crystal & symmetry & system & method & remark & result \\
\hline
CaThGa3 & Cmcm & - & r2SCAN meta-GGA & - & colour CIELAB (L*) 78; colour CIELAB (a*) -1; colour CIELAB (b*) -1; colour CIELAB (C*) 1 \\
Sr2Ag7In & P-4m2 & - & r2SCAN meta-GGA & - & states at the Fermi level per eV per atom of its element (Sr 4d) 0.46; states at the Fermi level per eV per atom of its element (Ag 4d) 0.040; states at the Fermi level per eV per atom of its element (In 5s) 0.076; states at the Fermi level per eV per atom of its element (In 5p) 0.75 \\
rhombohedral Y2C(0001)/cubic Si(110) stack & - & - & r2SCAN+rVV10 & - & shortest distance across 2.78 Å; interface dipole -1.16 eV \\
C8H7NO4S & P-1 & - & r2SCAN+rVV10 & - & shear modulus 6.4 GPa; Young's modulus 16.8 GPa; Poisson ratio 0.32; density 1.72 g/cm³; hydrostatic bulk modulus 13.3 GPa; universal anisotropy index 12 \\
Lu2ScNi9(11-20) surface & R3m & - & r2SCAN meta-GGA & - & work function 4.03 eV \\
LaCo3Ga2(10-10) surface & P6/mmm & top layer half a layer of Co, then 2 Ga and, on the other side, top layer half a layer of Co, then LaCoGa2 & r2SCAN meta-GGA & - & mean surface energy 1.47 J/m²; mean tensile surface stress averaged over directions 1.0 N/m \\
Sc8CoCu2 & C2/m & - & r2SCAN meta-GGA & - & resistivity times mean free path along worst axis 58.5 ×10⁻¹⁶ Ω m²; spin polarisation of current 50 % \\
Ca4P2Te & I-42d & - & r2SCAN+rVV10 and r2SCAN & signs depend on the cell's orientation & piezoelectric strain coefficient (d14) 11.7 pC/N; piezoelectric strain coefficient (d36) 13.0 pC/N \\
LiMnAs2O7 & P1 & - & r2SCAN+U & - & distance to the next valence band of its spin 0.79 eV \\
Ag3Si2 & R-3m & - & DFT (PBEsol) & without LO-TO splitting & highest zone-center phonon frequency 277 cm-1 \\
U4Al7Si5 & I4/mmm & (112) surface, ending in U4Al7Si5 over U4Al7Si5 & r2SCAN meta-GGA & - & moment within spheres of topmost atoms (U) 2.31 μB \\
CaB6O10 & P21/c & at 300 K & r2SCAN meta-GGA & - & median speed (heat carriers along the best direction) 3.0 km/s; median lifetime (heat carriers along the best direction) 5.4 ps \\
Mg2HgZnTe4 & I-4 & - & r2SCAN+rVV10 & - & density 5.30 g/cm³; energy above competing phases 16 meV/atom; cohesive energy 2.68 eV/atom \\
Tl3PbMn2Cl9 & P-3m1 & - & HSE06 hybrid DFT & - & sizes of the largest moments within atomic spheres (Mn) 4.42 μB \\
Lu2ScAlO6 & R3 & Zr incorporated on the Sc sublattice, site fraction 1/4 & BEEF-vdW & - & net spin moment of the cell 0.999 μB; largest spin moment on one atom 0.241 μB \\
Ti2Pd8Zn & C2/m & - & r2SCAN meta-GGA & - & colour CIELAB (L*) 81; colour CIELAB (a*) 1; colour CIELAB (b*) -2; colour CIELAB (C*) 2 \\
CsSnSb(110) surface & C2/m & 8.4-Å-thick slab & r2SCAN+SOC & - & calculated band gap 0.54 eV \\
Na6MnTe4 & P6_3mc & 300 K & r2SCAN+rVV10 & - & lattice thermal conductivity 0.63 W/(m K); isotopically pure lattice thermal conductivity 0.63 W/(m K); lattice thermal conductivity in 100 nm grains 0.53 W/(m K); lattice thermal diffusivity 0.47 mm²/s; isochoric heat capacity 1.34 MJ/(m³ K); heat capacity weighted anharmonic linewidth percent of frequency 5.3 \\
Mg2CdZnS4 & I-42m & - & a hybrid's calculation of manganese's light (HSE06 ΔSCF on r2SCAN+U's structure, scaled to measurement) & - & energy of Mn²⁺'s emission 2.159 eV \\
MnNiGa2 & P4/mmm & - & r2SCAN + spin-orbit coupling & - & orbital moments (spins along c, Ni) 0.007 μB; orbital moments (spins along a, Ni) 0.007 μB \\
Au2SnTe3 & Imm2 & - & r2SCAN+rVV10 & - & states at Fermi level with spin-orbit coupling 0.16 per eV per atom \\
Rb3SnBr6 & R-3 & - & r2SCAN+rVV10 & - & bulk modulus 8 GPa \\
ZnMnIn2O6 & R3 & - & HSE06 hybrid DFT & - & calculated least direct gap 3.49 eV \\
stannite Cu2HgSiTe4 & - & Hg-on-Cu antisite, growth conditions giving the lowest defect formation energy & r2SCAN+rVV10 with HSE06 band edges & - & formation energy with Fermi level in mid gap 0.50 eV \\